Calculated properties

[rev-vdW-DF2] NaV2O4 (C2/c): volume per atom = 11.2 Å^3/atom [lab value: volume 11.58 Å³/atom (293 K, diffraction)]
[r²SCAN] Hf2CuZn16 (R3m): interband contribution to ε2 at 0.5 eV = 66, interband contribution to ε2 at 0.75 eV = 57, interband contribution to ε2 at 1 eV = 40, interband contribution to ε2 at 1.25 eV = 29, interband contribution to ε2 at 1.5 eV = 24, interband contribution to ε2 at 2 eV = 27
[r²SCAN] La2Ga3Ge4 (Cmce): optical dielectric constant (real part, 633 nm) = -3.9, imaginary part of the dielectric function at 633 nm = 34
[PBEsol] Chevrel-phase KMo6S8, chlorine incorporated on the sulfur sublattice (Cl_S) (3-fold site), 1 out of 16: average DOS within approximately ±0.4 eV of the Fermi level = 0.548 states/eV per atom